DFT results

Q: What does r2SCAN meta-GGA give for Zn<sub>2</sub>BeLi<sub>3</sub>As<sub>3</sub> in P3m1?
A: The volumetric mass density is 4.38 g cm⁻³, the E<sub>compound</sub> − E<sub>competing</sub> phases is 34 meV atom⁻¹ and the cohesive energy is 2.81 eV/atom.

In experiments on Rh3YB (Pm-3m), the volume is 14.44 Å³/atom (diffraction).
Q: What does r2SCAN meta-GGA give for perovskite-type Rh<sub>3</sub>YB in Pm-3m?
A: The volume is 15 Å³/atom.

Task: estimate the PBEsol+DMFT at 600 K with a fixed double counting result for Pd<sub>3</sub>Ni in Pm-3m (double counting: fixed, kelvin: 600).
Answer: proportion of states on the magnetic ions at the poorer edge of the DMFT band gap, defined as 0 if the gap is absent or set by a broad band 0.0 %

Q: What does r2SCAN+rVV10 give for InLuI<sub>4</sub> in C2/m?
A: The net spin moment is 0.0 μB/atom.

Task: estimate the HSE06 hybrid DFT result for BiCaO<sub>3</sub> in R3.
Answer: calculated minimum direct band gap 2.29 eV

Task: estimate the r2SCAN meta-GGA result for CoBaNaC<sub>2</sub> in P3m1.
Answer: volumetric mass density 3.90 g cm⁻³, E<sub>compound</sub> − E<sub>competing</sub> phases 117 meV atom⁻¹, cohesive energy 4.57 eV/atom and D(E<sub>F</sub>) 0.10 per eV per atom

Q: What does DFT (PBEsol) give for rocksalt NaBr (+2% [001] uniaxial strain, lateral dimensions fixed)?
A: The strain energy E<sub>s</sub> is 0.814 meV atom⁻¹ and the uniaxial stress (+ tensile, − compressive) is 0.831 GPa.

Task: estimate the phonons alone in r2SCAN, at 300 K result for Pd<sub>3</sub>Ca<sub>2</sub>Ge in R-3m.
Answer: r2SCAN electron mean free path at 300 K 16.3 nm

Q: What does r2SCAN meta-GGA give for Sn<sub>2</sub>Th in Cmcm?
A: The bulk elastic modulus is 76 GPa.

Q: What does VASP (PBEsol) give for BP doped to 10^19 cm⁻³ with beryllium and grown at 1100 °C with the anion chemical potential a fraction 0.5 of the way from the anion-poor to the anion-rich limit?
A: The log10 of the free hole concentration p in cm⁻³ is 18.87, the acceptor transition level relative to the VBM is 0.0710 eV, the decimal logarithm of the compensation charge density in cm⁻³ is 13.06 and the μ − μ<sub>sat</sub> is -0.233 eV.

When unstrained Li (P63/mmc) is measured, the volume is 21.34 Å³/atom (78 K, diffraction).
Q: What does DFT (PBEsol) give for hcp Li in P63/mmc (+1.5% uniaxial strain along [0001])?
A: The volume is 20 Å³/atom.

Q: What does HSE06 hybrid DFT give for HfBeO<sub>3</sub> in R-3c?
A: The calculated minimum direct band gap is 6.78 eV, the volumetric mass density is 7.48 g cm⁻³ and the E<sub>compound</sub> − E<sub>competing</sub> phases is 123 meV atom⁻¹.

Task: estimate the r2SCAN+rVV10 result for Sr<sub>3</sub>B<sub>2</sub>O<sub>6</sub> in R-3c.
Answer: effective hole mass m<sub>h</sub>* along the direction of largest mass 12.01 mₑ, VB1–VB2 splitting at the VBM 0.13 eV, minimum CB to CB+1 separation ΔE<sub>min</sub> around the CBM 1.00 eV, minimum splitting between the top two valence bands near the VBM 0.00 eV, energy of the lowest opposite-spin conduction state above the conduction band minimum 0.00 eV and energy separation between the VBM and the opposite-spin valence band edge 0.00 eV

Q: What does PBEsol, harmonic give for AuNdSb<sub>2</sub> in P4/nmm?
A: The highest phonon frequency calculated with PBEsol is 162 1/cm, the largest imaginary phonon frequency from PBEsol (shown as negative, 0 if none) is 0 1/cm, the softest optical mode frequency at q = 0 in GGA-PBEsol (negative if unstable) is 42 1/cm, the phonon band centre of the Sb sublattice (DFT-PBEsol) is 108 1/cm, the Sb RMS thermal displacement per Cartesian direction at 298 K from PBEsol is 0.096 Å and the Sb RMS thermal displacement per Cartesian direction at 0 K from PBEsol is 0.0388 Å.

Q: What does r2SCAN with independent particles and HSE06's gap, at 589 nm give for MoNbLiO<sub>6</sub> in P-42<sub>1</sub>m?
A: The double refraction at 589 nm (if that is longer than the direct-gap wavelength) is 0.105 and the n at 589 nm (for ħω < direct E<sub>g</sub>) is 2.42.

Task: estimate the DFT (PBEsol) result for LuP2Tc4 in Cmmm, No. 65.
Answer: phonon-limited temperature coefficient of resistivity α (300 K) 0.39 % per K

Task: estimate the r2SCAN meta-GGA result for MoCrNa<sub>2</sub>S<sub>4</sub> in P2/c.
Answer: maximum local magnetic moment 2.74 Bohr magnetons, volume magnetization μ<sub>0M</sub> 0.00 T and energy change from FM to the most stable non-FM ordering -321.8 meV per magnetic atom

Q: What does r2SCAN+U give for Tc<sub>2</sub>MoBa<sub>3</sub>O<sub>9</sub> in P4/mmm?
A: The net spin moment is 0.0 μB/atom.

Q: What does HSEsol give for Cu<sub>2</sub>ZrP<sub>2</sub> in P-3m1?
A: The volumetric mass density is 6.16 g cm⁻³ and the E<sub>compound</sub> − E<sub>competing</sub> phases is -61 meV atom⁻¹.

Task: estimate the r2SCAN meta-GGA result for D023-Ga<sub>3</sub>Zr.
Answer: r2SCAN plasma frequency 4.95 eV, r2SCAN resistivity of a square wire of width 8 nm at 300 K 27.7 μΩ cm, phonon-limited resistivity at 77 K from the Ziman formula (r2SCAN) 1.99 μΩ cm, phonon-limited temperature coefficient of resistivity α (r2SCAN, 300 K) 0.361 % per K, τ<sub>Drude</sub> (300 K, r2SCAN) 15.7 fs and r2SCAN electrical resistivity anisotropy ratio (max/min) 2.42

Q: What does r2SCAN meta-GGA give for Hf<sub>3</sub>SrRa<sub>2</sub>O<sub>9</sub> in P6<sub>3</sub>/mmc?
A: The volume is 15 Å³/atom.

Task: estimate the r2SCAN meta-GGA result for the ThCaGe<sub>3</sub> (001) surface in Pmmn.
Answer: work function 1.8 eV

Q: What does DFT (PBEsol) give for ZnPbSe<sub>2</sub> in P-4m2 (fixed CdZnSe<sub>2</sub> cell) (remark: without LO-TO splitting)?
A: The highest-frequency Γ mode without LO–TO splitting is 267 1/cm.

Task: estimate the HSEsol result for CdCu<sub>2</sub>GeTe<sub>4</sub> in I-42m.
Answer: net spin moment 0.0 μB/atom